Task: estimate the vdW-DF-cx result for B1 zirconium mononitride (+1.5% uniaxial strain along [110]).
Answer: calculated band gap E_g 0.0 eV
As measured, unstrained ZrN (NaCl type, Fm-3m) has a band gap of 0 eV (a metal, no gap).

Task: estimate the r2SCAN+U+rVV10 result for RbFeO2 (Pna21).
Answer: site magnetic moment (max.) 3.67 μB, saturation magnetization 0.00 T and FM stabilisation energy against the most favourable competing order -334 meV per magnetic atom
In the lab, RbFeO2 (Pbca) shows an ordered moment of 3.925 μB (for Fe, neutron powder diffraction).